Calculated properties

r2SCAN run on In₄Ni₂Y (Pnma, No. 62) finished: energy above hull = 32 meV/atom, cohesive energy = 3.66 eV/atom, states at Fermi level = 0.42 per eV per atom, unenhanced Sommerfeld coefficient = 6.86 mJ/(mol K²), density = 8.07 g/cm³
PBEsol+DMFT run on V2PdAgS4 (P-3m1), (11-20) surface, 4.7 Å film finished: electronic heat capacity coefficient γ = 30.016 mJ/(mol K²)
r2SCAN run on cubic WNa₂O₄ finished: isochoric heat capacity (50 K) = 25.9 J/(mol K), isochoric heat capacity (100 K) = 68.6 J/(mol K), isochoric heat capacity (200 K) = 114.8 J/(mol K), isochoric heat capacity (298 K) = 135.8 J/(mol K), isochoric heat capacity (600 K) = 161.0 J/(mol K), isochoric heat capacity (1000 K) = 169.4 J/(mol K) [measured: heat capacity = 139.8 J/(mol K) (298 K, NIST-JANAF assessment of calorimetric data)]
r2SCAN run on Hf4GeSe5 (C2/m) finished: energy above hull = 41 meV/atom, cohesive energy = 5.51 eV/atom, states at Fermi level = 0.30 per eV per atom, unenhanced Sommerfeld coefficient = 7.1 mJ/(mol K²), density = 8.45 g/cm³, formation energy with spin-orbit coupling = -1.311 eV/atom
r2SCAN run on TiTa4Se8 (P63/mmc) finished: energy above hull = 0.0 meV/atom, cohesive energy = 5.41 eV/atom, states at Fermi level = 0.34 per eV per atom, unenhanced Sommerfeld coefficient = 10.4 mJ/(mol K²), density = 8.56 g/cm³, formation energy with spin-orbit coupling = -1.043 eV/atom
r2SCAN run on non-crystalline Hf–Fe (80 at.% Hf and 20 at.% Fe) (remark: a learned potential made the glass) finished: vibrational entropy at 300 K = 5.18 k_B per atom, zero-point energy = 21.5 meV/atom
PBEsol+DMFT run on CaCuFeGe2 (I-4m2), -1.2% biaxial strain in the (001) plane (remark: not the ground state) finished: electronic heat capacity coefficient γ = 29.095 mJ/(mol K²)
PBEsol+DMFT run on (001)-oriented layered perovskite RuSr₂O₄ surface, 6.3 Å film finished: electronic heat capacity coefficient γ = 19.327 mJ/(mol K²)
r2SCAN run on TaTi₂ (P6/mmm, No. 191) finished: energy above hull = 51 meV/atom, cohesive energy = 5.73 eV/atom, states at Fermi level = 0.76 per eV per atom, unenhanced Sommerfeld coefficient = 5.37 mJ/(mol K²), density = 8.67 g/cm³, formation energy with spin-orbit coupling = 0.046 eV/atom
r2SCAN+rVV10 run on Bi-2234 (Cu₄Bi₂Ca₃Sr₂O₁₂) finished: energy above hull = 64 meV/atom, cohesive energy = 4.82 eV/atom, states at Fermi level = 0.11 per eV per atom, unenhanced Sommerfeld coefficient = 6.0 mJ/(mol K²), density = 6.30 g/cm³, formation energy with spin-orbit coupling = -1.912 eV/atom
PBEsol+DMFT run on beta-Cr₂N (P3̄1m, No. 162) finished: electronic heat capacity coefficient γ = 12.042 mJ/(mol K²)
r2SCAN run on Pt₃Ga₇ finished: volume change on forming from the elements = -5.59 %, heat of formation = -539.3 kJ/mol, energy above competing phases = 7.7 kJ/mol, Young's modulus = 158.400 GPa, bulk modulus = 129.7 GPa, shear modulus = 61.1 GPa
r2SCAN run on SnPdTi₂ (P4/mmm, No. 123) finished: energy above hull = 16 meV/atom, cohesive energy = 4.69 eV/atom, states at Fermi level = 0.56 per eV per atom, unenhanced Sommerfeld coefficient = 5.28 mJ/(mol K²), density = 7.71 g/cm³, formation energy with spin-orbit coupling = -0.511 eV/atom
r2SCAN run on GaZn₃Hf₄ (Pmm2, No. 25) finished: energy above hull = 36 meV/atom, cohesive energy = 4.40 eV/atom, states at Fermi level = 0.68 per eV per atom, unenhanced Sommerfeld coefficient = 12.72 mJ/(mol K²), density = 11.2 g/cm³, formation energy with spin-orbit coupling = -0.310 eV/atom
r2SCAN run on PtPd₂ (P3̄m1, No. 164) finished: energy above hull = 9 meV/atom, cohesive energy = 4.65 eV/atom, states at Fermi level = 1.50 per eV per atom, unenhanced Sommerfeld coefficient = 10.65 mJ/(mol K²), density = 14.99 g/cm³, formation energy with spin-orbit coupling = -0.027 eV/atom
r2SCAN+U+rVV10 run on CoOCl₂ (Immm, No. 71) finished: energy above hull = 292 meV/atom, states at Fermi level = 0.66 per eV per atom, unenhanced Sommerfeld coefficient = 6.16 mJ/(mol K²), density = 3.46 g/cm³
r2SCAN+rVV10 run on SnBaP (P4/nmm, No. 129) finished: energy above hull = 26 meV/atom, cohesive energy = 3.96 eV/atom, states at Fermi level = 0.34 per eV per atom, unenhanced Sommerfeld coefficient = 2.43 mJ/(mol K²), density = 4.94 g/cm³, formation energy with spin-orbit coupling = -0.877 eV/atom
r2SCAN run on NiCeB₄ (I4/mmm, No. 139) finished: energy above hull = 0.0 meV/atom, cohesive energy = 6.18 eV/atom, states at Fermi level = 0.69 per eV per atom, unenhanced Sommerfeld coefficient = 9.78 mJ/(mol K²), density = 6.50 g/cm³
r2SCAN+rVV10 run on ZrPu₃K₄S₈ (R3̄m, No. 166) finished: energy above hull = 11 meV/atom, cohesive energy = 4.75 eV/atom, states at Fermi level = 0.53 per eV per atom, unenhanced Sommerfeld coefficient = 20.0 mJ/(mol K²), density = 4.99 g/cm³, formation energy with spin-orbit coupling = -1.898 eV/atom
PBEsol+DMFT run on NiC (Cmcm) finished: electronic heat capacity coefficient γ = 3.210 mJ/(mol K²)
r2SCAN+U run on NiTeO₄ (Imma, No. 74) finished: isochoric heat capacity (50 K) = 13.8 J/(mol K), isochoric heat capacity (100 K) = 37.2 J/(mol K), isochoric heat capacity (200 K) = 82.8 J/(mol K), isochoric heat capacity (298 K) = 109.8 J/(mol K), isochoric heat capacity (600 K) = 137.4 J/(mol K), isochoric heat capacity (1000 K) = 145.2 J/(mol K)
r2SCAN run on Zn₂Au₂MgSc (P3̄m1, No. 164) finished: energy above hull = 5 meV/atom, cohesive energy = 3.14 eV/atom, states at Fermi level = 0.46 per eV per atom, unenhanced Sommerfeld coefficient = 6.48 mJ/(mol K²), density = 9.39 g/cm³, formation energy with spin-orbit coupling = -0.572 eV/atom
r2SCAN run on SnCe₂H₂ (I4/mmm, No. 139) finished: energy above hull = 0.0 meV/atom, cohesive energy = 3.95 eV/atom, states at Fermi level = 0.23 per eV per atom, unenhanced Sommerfeld coefficient = 2.65 mJ/(mol K²), density = 6.82 g/cm³, formation energy with spin-orbit coupling = -0.778 eV/atom
PBEsol+DMFT run on La2PdZnSb2O2 (P-4m2) finished: electronic heat capacity coefficient γ = 4.528 mJ/(mol K²)